Simulation summary

According to PBEsol with the coupling to phonons, C15 Al₂La has a γ of 7.64 mJ/(mol K²). When it is measured, the Sommerfeld coefficient is 11.01 mJ/(mol K²) (cubic Laves, specific heat).

At the PBEsol with the coupling to phonons level, AlLa (Cmcm) shows a γ of 2.36 mJ/(mol K²). Measurements on it find a Sommerfeld coefficient of 2 mJ/(mol K²) (from the low-temperature heat capacity, on a single crystal).

At the PBEsol with the coupling to phonons level, La (R-3m) shows a γ of 8.09 mJ/(mol K²). Experiment gives La (P63/mmc) a Sommerfeld coefficient of 10 mJ/(mol K²) (low temperature).

According to PBEsol with the coupling to phonons, ScS (P6₃/mmc) has a γ of 2.71 mJ/(mol K²). In experiments on ScS (Fm-3m), the Sommerfeld coefficient is 5.16 mJ/(mol K²) (below 9 K, from the specific heat, on a polycrystal).

At the PBEsol with the coupling to phonons level, LaRu2Si2 (I4/mmm) shows a γ of 5.79 mJ/(mol K²). Measurements on it find a Sommerfeld coefficient of 6.5 mJ/(mol K²) (ThCr2Si2 type).

At the PBEsol with the coupling to phonons level, BiLi (P4/mmm) shows a γ of 2.37 mJ/(mol K²). In experiments on BiLi (P4/mmm), the Sommerfeld coefficient is 2.9 mJ/(mol K²) (at a low temperature, from the heat capacity, on a single crystal).

According to PBEsol with the coupling to phonons, Chevrel-phase Mo₆AgS₈ has a γ of 29.72 mJ/(mol K²). Measurements on it find a Sommerfeld coefficient of 41 mJ/(mol K²) (Chevrel phase, single crystal, normal state at 60 kOe, extrapolated to 0 K, thermal relaxation calorimetry).

At the PBEsol with the coupling to phonons level, L12 Ga₃Sc (Pm3̄m) shows a γ of 6.85 mJ/(mol K²). In experiments on Ga3Sc (Pm-3m), the Sommerfeld coefficient is 7.04 mJ/(mol K²) (below 8 K, from the heat capacity, on a single crystal).

According to PBEsol with the coupling to phonons, PtBaSi₃ (I4mm) has a γ of 5.88 mJ/(mol K²). In experiments on it, the Sommerfeld coefficient is 5.7 mJ/(mol K²) (BaNiSn3 type, heat capacity).

According to PBEsol with the coupling to phonons, NbO (Pm3̄m) has a γ of 2.66 mJ/(mol K²). In experiments on it, the Sommerfeld coefficient is 2.48 mJ/(mol K²) (ordered defect NaCl).

At the PBEsol with the coupling to phonons level, Ta₂B (I4/m) shows a γ of 4.97 mJ/(mol K²). Experiment gives Ta2B (I4/mcm) a Sommerfeld coefficient of 5.76 mJ/(mol K²) (traces of γ-TaB).

According to PBEsol with the coupling to phonons, rock-salt LaTe has a γ of 5.08 mJ/(mol K²). Experimentally, it has a Sommerfeld coefficient of 5.24 mJ/(mol K²) (NaCl type, separated from specific heat at medium temperatures).